compound  symmetry  case  expt.  functional  remark  result
Zr2VAl3  P63/mmc  -  -  DFT-r2SCAN  -  crystallographic density Dx 4.86 g/cm³; cohesive energy of the solid 4.98 eV per atom; density of states at the Fermi level 0.209 per eV per atom
Cu3PtRh2  Amm2, No. 38  +2.25% shear strain between [100] and [010]  -  DFT-r2SCAN  without LO-TO splitting  ω_max(Γ) 237 cm-1
ordered InCl0.25I0.75  Cmmm, No. 65  point defect V_In⁰ (next to 2 Cl and 4 I), 32-atom cell  -  DFT-r2SCAN  doubtful: the cell's symmetry or starting geometry may have kept it from a lower structure  average outward displacement of the defect's nearest neighbors 0.148 Å; maximum change in position of a host atom 0.484 Å
Ga2Ir2Ta2Zr (10-11) surface  R-3m, No. 166  7.4 Å film  -  DFT (LDA)  -  work function Φ 4.50 eV
MgCoRuSn  F-43m  -  -  DFT-r2SCAN  -  asymptotic Curie temperature -377 K; spin-wave bandwidth 380 meV
SnCu2SrSe4  I222, No. 23  -  -  r2SCAN+rVV10 shifted to the HSE06 gap  -  theoretical offset of the absorption onset above the band gap 0.63 eV; threshold energy for direct absorption of 10 per micrometer 2.34 eV; absorption coefficient at 589 nm from direct transitions 3.4 per μm; photovoltaic efficiency limit of a 0.5 μm film from direct optical transitions 20.8 %
Ag4MgCa  C2/m, No. 12  -  -  DFT-r2SCAN  -  smallest silver–silver separation d_min 2.83 Å; Mg–Ag nearest-neighbor distance 2.85 Å; Ca–Ag nearest-neighbor distance 3.06 Å
PtFe2  Immm, No. 71  -  -  DFT-r2SCAN  -  Re(ε) at 633 nm -4.3; imaginary dielectric function ε2(633 nm) 24
Sr3AlSb3  Cmce  interstitial H  -  r2SCAN+rVV10 with HSE06 band edges  -  transition level ε(1+/1-) measured from the VBM 0.66 eV; transition level ε(1+/1-) measured down from the CBM 0.36 eV
DyLiO2  Pnma, No. 62  conduction electrons  -  r2SCAN with spin–orbit coupling  -  Seebeck coefficient at 300 K and a carrier concentration of 1e+18 cm⁻³ -544 uV/K; Seebeck coefficient at 300 K and a carrier concentration of 1e+19 cm⁻³ -349 uV/K; Seebeck coefficient at 300 K and a carrier concentration of 1e+20 cm⁻³ -176 uV/K; Seebeck coefficient at 300 K and a carrier concentration of 1e+21 cm⁻³ -56 uV/K
VTiCaO5  C2/c, No. 15  -  -  r2SCAN+U and HSE06  -  ν of the strongest IR band 19 cm-1; maximum IR mode intensity 2042 km/mol; ΣI_IR 13673 km/mol; wavenumber of the highest-lying longitudinal polar phonon 884 cm-1
FeB-type MnB  Pnma  -  -  r2SCAN-L  -  DOS near EF (about ±0.2 eV) 0.367 states/eV per atom; spin polarization near the Fermi level 24.46 %; maximum site-projected spin moment 2.119 μB
V2Te3  R-3c, No. 167  -  -  DFT-r2SCAN  -  orbital-resolved DOS at EF for V 3d (eV⁻¹ per V atom) 1.22; orbital-resolved DOS at EF for Te 5s (eV⁻¹ per Te atom) 0.013; orbital-resolved DOS at EF for Te 5p (eV⁻¹ per Te atom) 0.38
Sn3Pd2RhY3  P-62m, No. 189  -  -  DFT-r2SCAN  -  CIE L* 74; color coordinate a* 2; CIE 1976 b* coordinate -1; C*ab 3
NdScO3  Pnma  -  -  r2SCAN+U  4f moments left out  net magnetic moment μ 0.00 μB per atom
F-43m CdTe(111)B on R3m MoS2(0001)  -  -  -  r2SCAN+rVV10  -  W_sep 0.33 J/m²; shortest interfacial contact distance 2.99 Å; interface dipole potential 0.22 eV
Pb2MnAlO8B2  P21/c, No. 14  -  -  r2SCAN+U  -  Vzz(Al) -2.31 ×10²¹ V/m²; EFG asymmetry (Al) 0.30; magnitude of the Al quadrupole coupling constant 8.20 MHz; highest nuclear quadrupole resonance frequency of aluminum 2.42 MHz; Vzz(B) 2.55 ×10²¹ V/m²; EFG asymmetry (B) 0.22
MnTl2SiSe4  I-42m, No. 121  -  -  DFT-r2SCAN  -  enthalpy of formation -0.66 eV per atom
Ni3CuRb2F12  R-3m, No. 166  -  -  r2SCAN+U  -  enthalpy of formation -2.31 eV per atom
SnZnCu2S4  I-4, No. 82  -  density = 4.6 g/cm³ (kesterite, X-ray density from cell and atomic weights, approximate), formation enthalpy = -468 kJ/mol (at 298 K, by reaction calorimetry from simple sulphides)  DFT-r2SCAN  -  ΔE_hull 2 meV/atom; cohesive energy of the solid 3.62 eV per atom; crystallographic density Dx 4.60 g/cm³; ΔEf with SOC -0.572 eV per atom
Sn2FeBaF8  P-1, No. 2  -  -  r2SCAN+U shifted to the HSE06 gap  -  589 nm refractive index along an indicatrix axis inclined at 35° to a 1.74; refractive index at 589 nm for light polarized at 29° to b 1.77; refractive index (589 nm, 34° from c) 1.81
CuAgSb  P4/nmm, No. 129  point defect Si_Sb, 1 in 8  -  DFT-HSE06  doubtful: it includes the strain energy of another functional's geometry  substitution energy 0.81 eV
Mg2Pd3Sn  Cmmm  -  -  DFT-r2SCAN  -  single-crystal elastic constant C11 182 GPa; single-crystal elastic constant C12 58.8 GPa; single-crystal elastic constant C13 105 GPa; single-crystal elastic constant C22 176 GPa; single-crystal elastic constant C23 108 GPa; single-crystal elastic constant C33 133 GPa
double perovskite CuCs2SbBr6  -  -  -  DFT-HSE06  -  theoretical bandgap energy 1.14 eV
Zn4PdCa  F-43m, No. 216  -  -  DFT-r2SCAN  -  number of electrons in occupied 4d states per Pd atom 9.6; occupied Pd 4d band center relative to the Fermi level -3.12 eV; number of electrons in occupied 3d states per Zn atom 10; occupied Zn 3d band center relative to the Fermi level -7.96 eV
Na2MnUN4  P2/m  -  -  r2SCAN shifted to the HSE06 gap  -  refractive index in the long-wavelength limit 2.92; high-frequency dielectric constant ε∞ 8.55; refractive index n (λ = 589 nm) 3.60; zero-frequency electronic birefringence Δn(0) 0.785; birefringence (λ = 589 nm) 1.683; threshold energy for direct absorption of 1 per micrometer 1.72 eV
LaPd  Cmcm  -  -  DFT-r2SCAN  -  energy below which phonons contribute half of the electrical resistivity at 77 K 8.0 meV
CuPd6Y  P4/mmm, No. 123  -  -  DFT-r2SCAN  -  resistivity–mean free path product along the worst axis 13.6 ×10⁻¹⁶ Ω m²
NiMn4O8  C2/m  -  -  r2SCAN+U  -  Mn–O nearest-neighbor distance 1.90 Å; Ni–O nearest-neighbor distance 1.98 Å
SnIr7  Fm-3m, No. 225  -  -  DFT-PBEsol  -  bulk elastic modulus 337 GPa
Ti6O  Cmmm, No. 65  -  -  DFT-r2SCAN  metallic, and in good metals electrons carry most of the heat  electron thermal conductivity ke at 300 K (WF law) 17 W/(m K); bulk/shear modulus ratio 1.52; speed of sound (longitudinal) 7.24 km s⁻¹; transverse sound velocity 4.29 km s⁻¹; Debye sound velocity vD 4.75 km s⁻¹; Debye temperature TD 574 K; minimum lattice thermal conductivity κ_min 1.5 W/(m K)
CaRu2  Cmcm  -  -  DFT-r2SCAN  -  resistivity–mean free path product along the worst axis 16.1 ×10⁻¹⁶ Ω m²